First-principles data

Formula & Symmetry & Case & Functional & Remark & Result & experiment \\
\hline
digallium pentatelluride & I4/m & - & evGW0@r2SCAN & - & calculated band gap 1.80 eV & Ga2Te5 (I4/m): smallest direct gap = 1.36 eV (film, optical absorption corrected for scattering) \\
Zr$_{2}$NiRuSb$_{2}$ & I$\bar{4}$2d & n-type conduction & r2SCAN + SOC & The undoped crystal's own electrons and holes change the coefficient by 10 μV/K or more up to 10¹⁸ per cm³ at 600 K and up to 10¹⁹ at 900 K, and the second set's often at heavier doping and lower temperature too. Those values hang on the gap, and on giving electrons and holes the same relaxation time. HSE06 gives these bands a gap of 0.83 eV & Seebeck coefficient at 900 K (doping 1e+18 per cm³) -157 μV/K; Seebeck coefficient at 900 K (doping 1e+19 per cm³) -374 μV/K; Seebeck coefficient at 900 K (doping 1e+20 per cm³) -274 μV/K; Seebeck coefficient at 900 K (doping 1e+21 per cm³) -106 μV/K & - \\
SrPtAs$_{2}$O$_{5}$ & Pnma & - & r2SCAN & - & calculated least direct gap 3.12 eV & - \\
ordered Mg$_{0.5}$Zn$_{0.5}$S & P$\bar{4}$m2 & F$_{\mathrm{S}}$, under the most favorable growth conditions for the defect & r2SCAN with HSE06 band edges & - & formation energy with Fermi level at valence band top (charge +1) -1.04 eV; formation energy with Fermi level at valence band top (charge -1) 5.00 eV & - \\
LaIr$_{4}$Ga$_{6}$ & P$\bar{6}$m2 & - & r2SCAN & - & volume 16.8 Å³ per atom & - \\
bixbyite diindium trioxide & Ia$\bar{3}$ & C$_{\mathrm{O}}$–Zr$_{\mathrm{In}}$ center & PBE0 & the host may rearrange around C_O–Zr_In(+5); C_O–Zr_In(+5) may not be converged; the host may rearrange around C_O(+4) & binding energy (positive if they attract) (C_O(+4) + Zr_In(+1) → C_O–Zr_In(+5)) -1.68 eV & - \\
IrAgZn$_{2}$ & Fm$\bar{3}$m & - & r2SCAN & - & electrons per atom (filled shells, Ir 5d) 8.6; band centre from the Fermi level (filled shells, Ir 5d) -2.33 eV; electrons per atom (filled shells, Ag 4d) 9.8; band centre from the Fermi level (filled shells, Ag 4d) -5.49 eV; electrons per atom (filled shells, Zn 3d) 10; band centre from the Fermi level (filled shells, Zn 3d) -7.49 eV & - \\
Li6CoOF6 & C2/m & - & r2SCAN+U & - & electrons per atom (filled shells, Co 3d) 7.2; band centre from the valence band top (filled shells, Co 3d) -2.86 eV; electrons per atom (filled shells, O 2p) 5.3; band centre from the valence band top (filled shells, O 2p) -3.51 eV; electrons per atom (filled shells, F 2p) 5.8; band centre from the valence band top (filled shells, F 2p) -5.20 eV & - \\
Ta6VW & Cmmm & - & r2SCAN & - & resistivity times mean free path along worst axis 11.1 ×10⁻¹⁶ Ω m² & - \\
CoSb(PO$_{4}$)$_{2}$ & P$\bar{1}$ & - & r2SCAN+U & - & formation energy -2.05 eV per atom & - \\
Sc$_{4}$NiPt$_{5}$ & C2/m & - & r2SCAN & - & plasma frequency 3.51 eV; rms Fermi velocity 3.73 ×10⁵ m/s; resistivity times mean free path 16.1 ×10⁻¹⁶ Ω m²; lowest plasma frequency 3.00 eV; highest plasma frequency 3.95 eV; resistivity times mean free path along best axis 13.0 ×10⁻¹⁶ Ω m² & - \\
In5GaI6 & C2/m & - & r2SCAN+rVV10 & - & energy above hull 78 meV/atom; cohesive energy 2.51 eV/atom; density 4.91 g/cm³; formation energy with spin-orbit coupling -0.411 eV/atom & - \\
Li$_{2}$MgSiSe$_{4}$ & Pmn2$_{1}$ & - & r2SCAN & - & electron mass (along a) 0.30 m_e; electron mass (along c) 0.59 m_e; electron mass (along b) 0.86 m_e & - \\
Pt$_{2}$In$_{2}$Sn & P$\bar{3}$m1 & - & PBEsol & - & lowest optical phonon at the zone centre (negative if imaginary) 51.66 cm⁻¹; resistivity from phonons at 300 K (in the basal plane) 18.97 μΩ cm; resistivity from phonons at 300 K (along c) 53.36 μΩ cm; electron-phonon coupling constant λ 0.418; electrons' mean free path at 300 K 8.926 nm & - \\
trigonal CaMg$_{2}$As$_{2}$ (0001)/rhombohedral CdCl$_{2}$ (0001) interface & - & - & r2SCAN+rVV10 & - & work of separation 0.218 J/m²; shortest distance across 3.06 Å; interface dipole 0.0265 eV & - \\
AgSbS & Pnma & - & r2SCAN + SOC & The undoped crystal's own electrons and holes change the coefficient by 10 μV/K or more up to 10¹⁸ per cm³ at 300 K, up to 10¹⁹ at 600 K and up to 10²⁰ at 900 K, and the second set's often at heavier doping and lower temperature too. Those values, of which some even have their sign reversed, hang on the gap, and on giving electrons and holes the same relaxation time. r2SCAN usually makes a gap too narrow & undoped conductivity over relaxation time (c, 300 K) 0.010 ×10¹⁸ per Ω m s; undoped conductivity over relaxation time (c, 600 K) 0.33 ×10¹⁸ per Ω m s; undoped conductivity over relaxation time (c, 900 K) 1.4 ×10¹⁸ per Ω m s & - \\